DFT results

At the MACE-MPA-0 (machine-learned potential) level, Ti6VAl5 in P2/m (remark: without LO-TO splitting) shows a highest optical phonon frequency at Γ of 305 cm⁻¹.
According to r²SCAN, La3AgSn2 in Pnma has an electronic density of states at the Fermi level N(EF) of 0.41 per eV per atom.
In the lab, TiRu (Pm-3m) shows a formation enthalpy of -154 kJ/mol (calorimetry). According to r²SCAN, B2 TiRu in Pm-3m has an E_f of -0.8 eV/atom.
At the r2SCAN with HSE06 band edges level, Ga on Cd's site in CdGaPS in R3m (in the growth that favours it most) shows a defect formation energy at the valence band maximum (q = +1) of -1.21 eV, a defect formation energy at the valence band maximum (q = 0) of 0.90 eV and a defect formation energy at the valence band maximum (q = -1) of 3.43 eV.